DFT results

Task: estimate the r2SCAN meta-GGA result for Cu3VO6 (Cmc21).
Answer: number of electrons in occupied 3d states per Cu atom 9.1, band center ε_3d − E_VBM of occupied Cu states -2.54 eV, number of electrons in occupied 3d states per V atom 3.0, band center ε_3d − E_VBM of occupied V states -3.85 eV, number of electrons in occupied 2p states per O atom 4.9 and band center ε_2p − E_VBM of occupied O states -3.36 eV

Task: estimate the r2SCAN+rVV10 result for Fm-3m scandium nitride (100) on top of Immm Na2PtO2(001), lattice match 2.
Answer: ideal work of separation 0.746 J/m², closest atomic contact across the interface 2.38 angstrom and interfacial dipole 1.57 eV

Task: estimate the r2SCAN+U result for ZnNiF4 (Cmmm, no. 65).
Answer: NN Ni–F separation 2.00 angstrom and NN Zn–F separation 2.02 angstrom

Task: estimate the PBEsol+DMFT result for Zr2CrMnFe2 (C2/m, no. 12).
Answer: max. long-lived d moment (PM state) 1.720 μB, maximum short-time (τ = 0) d-shell moment 2.631 μB and mass enhancement m*/m 2.362

Q: What does r2SCAN meta-GGA give for Pd21Sn2P6 (Fm-3m, no. 225)?
A: The ħω_p is 1.50 eV, the root mean square (RMS) electron velocity on the Fermi surface is 2.59 ×10⁵ m/s and the ρλ is 64.3 ×10⁻¹⁶ Ω m².

Task: estimate the GGA-PBEsol result for N-niobium pentoxide (C2/m, no. 12) (-3.6% biaxial strain in the (001) plane) (remark: doubtful: the cell isn't fully relaxed).
Answer: theoretical smallest direct gap 2.150 eV
In the lab, unstrained Nb2O5 (orthorhombic T-phase, Pbam) shows a band gap of 3.42 eV (powder, UV-vis spectroscopy).

Q: What does r2SCAN meta-GGA give for Co3Ni3Cu (R-3m, no. 166) (remark: the magnetic order is undecided)?
A: The maximum local magnetic moment is 1.94 μB, the magnetization is 1.18 T, the Fermi-level spin polarization magnitude is 59 % and the ferromagnetic stabilization energy relative to the lowest competing magnetic order is 0.0 meV per magnetic atom.

Q: What does the study of a defect (r2SCAN, against HSE06's band edges, with one trapped carrier's self-interaction removed) give for a phosphorus-on-sulfur substitution in Tl2CdSiS4 (I-42m, no. 121)?
A: The defect formation energy for a midgap Fermi level, minimized over the allowed atomic chemical potentials is 1.26 eV.

Q: What does r2SCAN+rVV10 give for C2H4LiO5P (P2_1/c, no. 14)?
A: The NN H–O separation is 1.01 angstrom, the NN H–C separation is 1.09 angstrom, the NN C–O separation is 1.22 angstrom, the NN P–O separation is 1.51 angstrom and the NN Li–O separation is 1.90 angstrom.

Q: What does r2SCAN+rVV10 give for C13H18BrNO2 (P2_1, no. 4)?
A: The m*_DOS (electrons) is 12 m₀, the electron effective density of states (Nc) at 300 K is 1e+21 cm^-3, the gap to the next-higher conduction band is 0.00 eV, the hole effective mass is 7.5 m₀, the effective hole mass for density of states calculations is 5.3 m₀ and the N_v at 300 K is 3.1e+20 cm^-3.

Task: estimate the r2SCAN meta-GGA result for Zr2Zn3Al3 (Pmmm, no. 47).
Answer: mean atomic volume 16.6 Å3/atom

Q: What does r2SCAN meta-GGA give for Ta3MoFe2 (P4/mmm, no. 123)?
A: The Re ε_r at 633 nm wavelength is 5.2 and the imaginary permittivity ε″ at 633 nm is 33.

Q: What does r2SCAN meta-GGA give for Na4BaBi2 (R-3m, no. 166)?
A: The E_f is -0.69 eV per atom.

Task: estimate the rSCAN result for Ta2Ag (Fmmm, no. 69).
Answer: density of electronic states g(E) within roughly 0.2 eV on either side of the Fermi level 0.636 states/eV per atom and average Fermi velocity 4.654 10⁵ m/s

Task: estimate the r2SCAN+U result for YBi2MnO6 (P1, no. 1).
Answer: stiffness coefficient c44 41.8 GPa, stiffness coefficient c55 34.9 GPa, stiffness coefficient c66 63.7 GPa, stiffness coefficient c14 -15.0 GPa, stiffness coefficient c15 -3.0 GPa and stiffness coefficient c16 21.5 GPa

Task: estimate the r2SCAN meta-GGA result for Sc2Hf2O7 (C2/m, no. 12).
Answer: m_h* along [10−1] 1.7 m₀, m*_h,b 4.0 m₀ and hole effective mass along a direction 12° from [101] 8.4 m₀

Q: What does r2SCAN+U shifted to the HSE06 gap give for MoP4O12 (P-1, no. 2)?
A: The theoretical onset energy in excess of the band gap E_g is 0.36 eV, the energy at which direct absorption first reaches 10 per micrometre is 3.14 eV, the linear absorption coefficient (direct transitions, 589 nm) is 0.00 per μm and the ideal solar cell efficiency for a 0.5 μm thick absorber with direct absorption only is 3.4 %.

Task: estimate the GGA-PBEsol result for strontium peroxide (Cmcm, no. 63) (-3% uniaxial strain along [100]).
Answer: mean atomic volume 17.0 Å3/atom
When unstrained SrO2 (I4/mmm) is measured, the volume is 13.76 Å³/atom (diffraction).

Q: What does r2SCAN + spin-orbit coupling give for Na5NpO6 (C2/m, no. 12) (remark: The undoped crystal's own electrons and holes change the coefficient by 10 μV/K or more up to 10¹⁹ per cm³ at 900 K, and the second set's often at heavier doping and lower temperature too. Those values hang on the gap, and on giving electrons and holes the same relaxation time. r2SCAN usually makes a gap too narrow. HSE06 gives these bands a gap of 2.94 eV; The holes are so heavy that they may hop rather than move in bands, which the calculation assumes)?
A: The n_i(600 K) is 6.2e+16 cm^-3 and the n_i(900 K) is 3.8e+18 cm^-3.

Q: What does r2SCAN meta-GGA give for NiCu2Au4 (I4/mmm, no. 139)?
A: The unscreened Drude ħω_p is 5.57 eV, the minimum Drude plasma frequency over polarization directions is 5.29 eV, the localized surface plasmon resonance quality factor −ε_1/ε_2 at 633 nm is 0.40, the solar absorptance α_s (opaque) is 33 %, the VLT (10 nm film) is 24 % and the spectral width of the indefinite-permittivity range is 0.00 eV.

Task: estimate the r2SCAN meta-GGA result for Ta2Nb2Pt (Cm, no. 8) (+3.6% uniaxial strain along [010], other dimensions held).
Answer: ⟨d_NN⟩ 2.846 angstrom, shortest Pt–neighbor distance in the first coordination shell 2.867 angstrom and longest Pt bond length in the first coordination shell 3.523 angstrom

Q: What does r2SCAN meta-GGA give for KLiAgF6 (C2)?
A: The m*_DOS (electrons) is 13 m₀, the electron effective density of states (Nc) at 300 K is 1.2e+21 cm^-3, the energy separation to the opposite-spin conduction band minimum is 0.29 eV, the hole effective mass is 21 m₀, the effective hole mass for density of states calculations is 11 m₀ and the N_v at 300 K is 9.6e+20 cm^-3.

Task: estimate the r2SCAN+rVV10 result for Pb6MoO6(BO3)2 (Cmcm, no. 63).
Answer: conduction-band effective mass 0.86 m₀

Task: estimate the r2SCAN + spin-orbit coupling result for n-type carriers in Rb2PbO3 (Cmc2_1, no. 36).
Answer: Seebeck coefficient (1e+18 cm⁻³ doping, 600 K) -497 uV/K, Seebeck coefficient (1e+19 cm⁻³ doping, 600 K) -301 uV/K and Seebeck coefficient (1e+20 cm⁻³ doping, 600 K) -128 uV/K